First-principles data

Formula & Symmetry & Case & Method & Remark & Calculated electronic band gap [eV] & expt. \\
\hline
rutile GeO2 & P42/mnm & +1% biaxial strain in the (001) plane & DFT (PBEsol) & - & 1.49 & unstrained GeO2 (rutile, P42/mnm): band gap 4.68 eV (10 K, optical absorption) \\
Pt1 S1 & #131 & at p = 16 GPa & GW (G0W0@PBE) & doubtful: the result may have an error that comes from the set-up or the analysis & 0.22 & Pt1 S1 (tetragonal, B17, P42/mmc): band gap 0.64 eV (polycrystal, thermal gap, p-type) \\
Ba2 F6 Zn1 & #139 & - & PBE0 & - & 8.04 & - \\
Hg2 O1 & #178 & - & HSE06 hybrid DFT & - & 0.46 & - \\
Ge1 In1 Li1 S4 & #7 & - & DD-r2SCANH with spin-orbit coupling & - & 4.21 & - \\
In2 S4 Si1 & #3 & - & r2SCAN+rVV10 & - & 1.56 & - \\
Cr1 Li1 Na1 O4 & #74 & - & r2SCAN meta-GGA & - & 2.78 & - \\
Fe3 Ni1 & #123 & - & r2SCAN meta-GGA & - & 0.00 & - \\
Ag1 K2 S4 V1 & #15 & without spin polarization & r2SCAN+rVV10 & - & 1.54 & - \\
O3-NaRhO$_{2}$ & #166 & (11$\bar{2}$0) biaxial strain, ε = +2% & DFT (PBEsol) & - & 1.05 & unstrained NaRhO2 (R-3m): band gap 1.8 eV (298 K, UV-vis diffuse reflectance) \\
Li4CrF7 & F-43m & - & r2SCAN+U & - & 3.93 & - \\
elpasolite-type K$_{2}$NaGaF$_{6}$ & - & - & HSE06 hybrid DFT & - & 8.71 & - \\
defect chalcopyrite HgGa2S4 & I-4 & - & DD-r2SCANH with spin-orbit coupling & - & 3.05 & band gap 2.84 eV (300 K, same data interpreted as direct gap, unpolarized, optical measurements) \\
Al2 S4 Zn1 & #160 & two-dimensional structure, layer number N = 1 & rVV10 & - & 0.00 & bulk Al2 S4 Zn1 (layered hexagonal): band gap 4.36 eV \\
O8 Si1 Sn3 & #65 & - & HSE06 hybrid DFT & - & 3.32 & - \\
Ho1 O4 V1 & #141 & - & HSE06 hybrid DFT & 4f levels left out & 4.48 & band gap 3.79 eV (optical absorption) \\